DFT results

trinickel silicide [Pm$\bar{3}$m, cubic] (-2.4% uniaxial strain along [110]) was studied in r2SCAN (remark: doubtful), where its electron-phonon coupling constant λ equals 0.125 and its electron mean free path at 300 K equals 9.556 nm.

rock-salt LaS [Fm-3m] (at 2 GPa) was studied in PBEsol, where its electron-phonon coupling constant λ equals 0.337 and its electron mean free path at 300 K equals 8.605 nm.

Within r2SCAN, damiaoite (PtIn$_2$) is found to have an electron-phonon coupling constant λ of 0.330 and an electron mean free path at 300 K of 17.69 nm.

When Mo (bcc, Im-3m) at ambient pressure is measured, the electron–phonon coupling constant is 0.41 (by McMillan's formula, from McMillan equation with mu* = 0.13). Within PBEsol, molybdenum (at 2.5 GPa) is found to have an electron-phonon coupling constant λ of 0.427 and an electron mean free path at 300 K of 12.94 nm.

Experiment gives Ag (Fm-3m) an electron–phonon coupling constant of 0.11 (tunnelling). elemental silver was studied in r2SCAN, where its electron-phonon coupling constant λ equals 0.140 and its electron mean free path at 300 K equals 49.47 nm.

Experiment gives LaSe (Fm-3m) an electron–phonon coupling constant of 0.42 (by McMillan's formula, quoted in Table S2 with specific-heat data). Within PBEsol, rock-salt lanthanum monoselenide [Fm$\bar{3}$m, cubic] is found to have an electron-phonon coupling constant λ of 0.372 and an electron mean free path at 300 K of 6.806 nm.

B2 rhodium aluminide (at 3 GPa) was studied in PBEsol, where its electron-phonon coupling constant λ equals 0.113 and its electron mean free path at 300 K equals 58.60 nm.

Within PBEsol, rock-salt YAs [Fm-3m] is found to have an electron-phonon coupling constant λ of 0.109 and an electron mean free path at 300 K of 28.93 nm.

Within PBEsol, L12 NbRh$_3$ is found to have an electron-phonon coupling constant λ of 0.241 and an electron mean free path at 300 K of 13.36 nm.

TiWMoAl [F-43m] was studied in r2SCAN (remark: doubtful), where its electron-phonon coupling constant λ equals 1.080 and its electron mean free path at 300 K equals 1.394 nm.

Measurements on Hf (P63/mmc) find an electron–phonon coupling constant of 0.34 (by McMillan's formula, from Tc and Debye temperature, mu* = 0.13). Within r2SCAN, hafnium [Fm$\bar{3}$m, cubic] is found to have an electron-phonon coupling constant λ of 0.979 and an electron mean free path at 300 K of 2.605 nm.

Experimentally, unstrained Li (phase not stated) has an electron–phonon coupling constant of 0.45 (point-contact (transport-like) lambda, free-electron model, point-contact spectroscopy). fcc metallic lithium (+2.4% biaxial strain in the (110) plane) was studied in r2SCAN, where its electron-phonon coupling constant λ equals 0.349 and its electron mean free path at 300 K equals 12.57 nm.